Calculated properties

NbYbO4 in C2/c by HSE06 => computed least direct gap 4.53 eV [experiment: band gap = 4.9 eV (monoclinic fergusonite, powder, UV-vis diffuse reflectance)]
NiFeP2O8 in R3 by HSE06 => computed least direct gap 1.66 eV
C6H13CdNO9 in P21 by HSE06 => computed least direct gap 6.46 eV, computed band gap with spin-orbit coupling 6.39 eV
RhAs2 in P21/c by HSE06 => computed least direct gap 0.75 eV [experiment: optical gap = 1.15 eV (powder, 298 K, diffuse reflectance)]
Hg3Tl2S4 in C2/c by HSE06, corrected for spin-orbit coupling => computed least direct gap 2.49 eV
C18H15IO in P21 by r2SCAN+rVV10 => computed least direct gap 3.89 eV, computed band gap with spin-orbit coupling 3.80 eV
CdCuCl4 in C2/c by HSE06 => computed least direct gap 3.00 eV
AlScO3 in P63cm by HSE06 => computed least direct gap 6.35 eV
Ta2HfO7 in Pnna by HSE06 => computed least direct gap 4.51 eV, computed band gap with spin-orbit coupling 4.51 eV
PtNa2RbF8 in P2/m by HSE06 => computed least direct gap 2.54 eV
BiLa2CaO6 in R3 by HSE06 => computed least direct gap 1.30 eV, computed band gap with spin-orbit coupling 1.20 eV
BaYAuSe3 in Cmcm by HSE06 => computed least direct gap 2.20 eV, computed band gap with spin-orbit coupling 1.88 eV, computed least direct gap with spin-orbit coupling 2.14 eV
ZnCd3Te4 in P-43m by r2SCAN+rVV10 => computed least direct gap 1.29 eV, computed band gap with spin-orbit coupling 1.03 eV
MnCaSrS3 in Pnma by HSE06 => computed least direct gap 2.92 eV
FeHoTeO6 in P-31c by HSE06 (remark: 4f levels left out) => computed least direct gap 3.92 eV, computed band gap with spin-orbit coupling 3.88 eV
Cr2Cu3F17 in C2/m by r2SCAN+rVV10 => computed least direct gap 0.31 eV
Sr3EuN2I2 in P3m1 by r2SCAN+rVV10 => computed least direct gap 0.24 eV, computed band gap with spin-orbit coupling 0.05 eV
Ag2ThP2 in P-3m1 by HSE06 => computed least direct gap 1.80 eV, computed band gap with spin-orbit coupling 1.34 eV, computed least direct gap with spin-orbit coupling 1.78 eV
W2CuSmO8 in P-1 by r2SCAN (remark: 4f levels left out) => computed least direct gap 1.45 eV, computed band gap with spin-orbit coupling 1.37 eV, computed least direct gap with spin-orbit coupling 1.39 eV
InNaSe2 in R-3m by vdW-DF3-opt2 => computed least direct gap 1.12 eV
Ag2BeGeSe4 in I-4 by HSE06 => computed least direct gap 1.69 eV, computed band gap with spin-orbit coupling 1.64 eV
URb2GeTe4 in P2/m by HSE06 => computed least direct gap 1.52 eV
KNa2Sn2I7 in Imm2 by r2SCAN+rVV10 => computed least direct gap 1.06 eV, computed band gap with spin-orbit coupling 0.84 eV
MnCu2O5 in P-1 by HSE06 => computed least direct gap 1.35 eV